Calculated properties

rhombohedral Cl<sub>3</sub>Cr (R-3) / r2SCAN+rVV10 / magnetic moment per atom: 0.75 μB per atom [experimental value: saturation moment per atom = 0.75 μB (rhombohedral low-temperature phase, in a saturating field, 2 K, magnetization)]